Computed values

According to r2SCAN meta-GGA, zinc pyroarsenate in C2/c, monoclinic (at 300 kelvin) has a median mean free path Λ of thermal energy carriers of 22 nm, a median group velocity of heat-carrying phonons of 2.5 km s⁻¹ and a median lifetime of heat-carrying phonons of 6.4 ps.

At the r2SCAN meta-GGA level, Fe2Rh3Al in P-3m1, trigonal shows a total magnetic moment per atom of 1.49 μ_B/atom.

At the r2SCAN meta-GGA level, Eu3BiO7 in P-1, triclinic shows a mh* (14° from b*) of 4.8 m0, a hole band mass in a direction inclined at 5° to [001] of 9.4 m0 and a hole effective mass mh* at 23° from the (100) normal of 13 m0.

According to r2SCAN meta-GGA, Mg6MnS8 in Fm-3m (at 300 K) has a median mean free path Λ of thermal energy carriers of 22 nm, a median group velocity of heat-carrying phonons of 3.5 km s⁻¹ and a median lifetime of heat-carrying phonons of 6.0 ps.

According to r2SCAN meta-GGA, Ba2AuIn7 in P-4m2, tetragonal has a mean Bader basin volume V_Bader of Ba of 29.6 Å^3, a mean Bader basin volume V_Bader of Au of 30.7 Å^3 and a mean Bader basin volume V_Bader of In of 28.8 Å^3.

According to r2SCAN meta-GGA, TiNiB in Cmcm, orthorhombic has a reflectivity (450 nm) of 53 %, a reflectivity (550 nm) of 53 %, a reflectivity (633 nm) of 51 % and a reflectivity (650 nm) of 51 %.

Experimentally, VO2 (monoclinic M1, P21/c) has a bulk modulus of 213 GPa (300 K, high-pressure powder XRD). According to r2SCAN+U, vanadium dioxide in P2_1/c, monoclinic has a B0 of 196 GPa.

At the r2SCAN meta-GGA level, Zr2RuGa8 in P4/mmm shows a Ru NQCC (absolute value) of 20.5 MHz and a highest NQR transition frequency for Ru of 6.16 MHz.

According to r2SCAN meta-GGA, Ca3Pd2Au in Cmmm, orthorhombic (remark: metallic, and in good metals electrons carry most of the heat) has a bulk/shear modulus ratio of 2.21, a speed of longitudinal sound waves of 3.80 km s⁻¹, a shear sound velocity of 2.02 km s⁻¹, a vm of 2.26 km s⁻¹, a T_Debye of 239 K and a theoretical minimum κL of 0.55 W/m-K.

According to r2SCAN+rVV10, PdSiSe3 in C2/m, monoclinic (at 300 kelvin) has a median mean free path Λ of thermal energy carriers of 42 nm, a median group velocity of heat-carrying phonons of 2.1 km s⁻¹ and a median lifetime of heat-carrying phonons of 18 ps.

At the r2SCAN+U level, layered lithium iron(III) oxide shows a total magnetic moment per atom of 0.00 μ_B/atom.

At the r2SCAN meta-GGA level, Sc3Ti4N8 in C2/m, monoclinic shows a ΔEf of -1.84 eV/atom.

According to dielectric-dependent PBE0, amorphous Sn0.7Ta0.3O2.15 on GaN (remark: a learned potential made the glass) has a calculated band gap of the dielectric of 4.130 eV.

At the HSE06 hybrid DFT level, YHfN in P-6m2, hexagonal shows a B0 of 122 GPa.

At the r2SCAN+rVV10 with HSE06 band edges level, interstitial Sb in ordered Ga0.2Al0.8Sb in Imm2, orthorhombic shows a transition level ε(1+/0) measured from the VBM of 0.62 eV, a transition level ε(1+/0) measured down from the CBM of 0.98 eV, a transition level ε(0/1-) measured from the VBM of 0.80 eV and a transition level ε(0/1-) measured down from the CBM of 0.80 eV.

According to r2SCAN meta-GGA, YbTaRu2 in P4/mmm has an Yb spin moment magnitude (with SOC) of 0.32 μB.